Calculated properties

Q: What does r2SCAN+rVV10 give for LiReMn2H6 in Fm-3m?
A: The cell volume per atom is 7.9 A^3/atom.

Q: What does r2SCAN+U give for paramontroseite vanadium dioxide in Pnma?
A: The cell volume per atom is 10.7 A^3/atom.
Experiment gives it a volume of 11.21 Å³/atom (diffraction).

Task: estimate the r²SCAN result for cesium lutetium sulfide (CsLuS2) in P63/mmc.
Answer: cell volume per atom 27.8 A^3/atom

Q: What does optB86b-vdW give for calcium bismuth iodide (CaBiI) in P4/nmm?
A: The cell volume per atom is 32.1 A^3/atom.

Q: What does r²SCAN give for barium gold gallium phosphide (Ba2Au2GaP) in P-6m2?
A: The cell volume per atom is 27.3 A^3/atom.

Task: estimate the r²SCAN result for potassium fluoroselenite (KSeO2F) in Pc.
Answer: cell volume per atom 17.5 A^3/atom

Q: What does r2SCAN+rVV10 give for sodium lutetium chloride (NaLuCl4) in P2/c?
A: The cell volume per atom is 25.8 A^3/atom.

Q: What does GGA-PBE give for the Mg-Zr-Re compound MgZr2Re in Fm-3m?
A: The cell volume per atom is 19.4 A^3/atom.

Q: What does r²SCAN give for aluminum hydride (AlH3) in R-3c (biaxially strained by +2% in the (10-10) plane)?
A: The cell volume per atom is 8.6 A^3/atom.
When unstrained AlH3 (Pnnm) is measured, the volume is 9.52 Å³/atom (293 K, diffraction).

Task: estimate the DFT-LDA result for NiRu2Al in F-43m.
Answer: cell volume per atom 12.6 A^3/atom

Q: What does r2SCAN+rVV10 give for sodium lanthanum hafnium oxide (NaLaHf2O6) in R3?
A: The cell volume per atom is 13.2 A^3/atom.

Task: estimate the r²SCAN result for barium hafnium vanadium oxide (BaHfV2O8) in C2/m.
Answer: cell volume per atom 16.4 A^3/atom

Q: What does r²SCAN give for K3IrCl6 in R-3?
A: The cell volume per atom is 30.1 A^3/atom.

Task: estimate the DFT-LDA result for rock-salt TaC in Fm-3m (at 12 GPa).
Answer: cell volume per atom 10.4 A^3/atom
In the lab, TaC (Fm-3m) at ambient pressure shows a volume of 11.04 Å³/atom (diffraction).

Task: estimate the GGA-PBEsol result for rock salt calcium telluride in Fm-3m (biaxially strained by -2% in the (111) plane).
Answer: cell volume per atom 30.4 A^3/atom
As measured, unstrained CaTe (Fm-3m) has a volume of 31.93 Å³/atom (diffraction).

Q: What does WC give for TiCu2Al in P4mm?
A: The cell volume per atom is 13.5 A^3/atom.
As measured, TiCu2Al (Fm-3m) has a volume of 13.66 Å³/atom (diffraction).

Task: estimate the HSE result for CuSi4P3 in R3m.
Answer: cell volume per atom 18.4 A^3/atom

Task: estimate the r²SCAN result for KBC3N3 in P-31m.
Answer: cell volume per atom 19.7 A^3/atom

Q: What does r²SCAN give for Bi2Mn2Se5 in R-3m?
A: The cell volume per atom is 28.2 A^3/atom.

Task: estimate the r²SCAN result for bismuth gallium oxide (BiGaO3) in Pm.
Answer: cell volume per atom 13.0 A^3/atom

Q: What does GGA-PBE give for the Sc-Cu-Be compound Sc2Cu2Be15 in C2/m?
A: The cell volume per atom is 10.0 A^3/atom.

Q: What does r²SCAN give for the Sr-Pt-Cd compound SrPtCd in Pnma?
A: The cell volume per atom is 24.3 A^3/atom.
When SrPtCd (Pnma) is measured, the volume is 24.41 Å³/atom (298 K, diffraction).

Q: What does r²SCAN give for monoclinic lanthanum phosphate?
A: The cell volume per atom is 12.9 A^3/atom.
When it is measured, the volume is 12.66 Å³/atom (diffraction).

Q: What does r²SCAN give for copper zinc gallium sulfide (CuZn3GaS5) in C2221?
A: The cell volume per atom is 19.2 A^3/atom.

Q: What does r2SCAN+rVV10 give for K2Be5C3N8 in P1?
A: The cell volume per atom is 13.6 A^3/atom.

Task: estimate the GGA-PBE result for cesium manganese gold chloride (Cs2MnAuCl6) in I4/mmm.
Answer: cell volume per atom 31.8 A^3/atom

Task: estimate the GGA-PBE result for SrBiO2I in Cmcm (biaxially strained by +0.5% in the (010) plane).
Answer: cell volume per atom 24.2 A^3/atom
Experimentally, unstrained SrBiO2I (Cmcm) has a volume of 22.80 Å³/atom (diffraction).

Task: estimate the PBE+D3(BJ) result for alpha-cesium chloride in Pm-3m.
Answer: cell volume per atom 35.2 A^3/atom
Experiment gives it a volume of 35.04 Å³/atom (diffraction).

Q: What does DFT-LDA give for yttrium aluminum nitride (YAlN2) in P3m1?
A: The cell volume per atom is 13.8 A^3/atom.

Task: estimate the r²SCAN result for gold mercury iodide (AuHg2I) in P6/mmm.
Answer: cell volume per atom 31.6 A^3/atom

Q: What does GGA-PBEsol give for ordered Sn0.25Si0.75 in P-4m2?
A: The cell volume per atom is 23.2 A^3/atom.

Q: What does GGA-PBE give for Na3NbSe4 in R3c?
A: The cell volume per atom is 26.8 A^3/atom.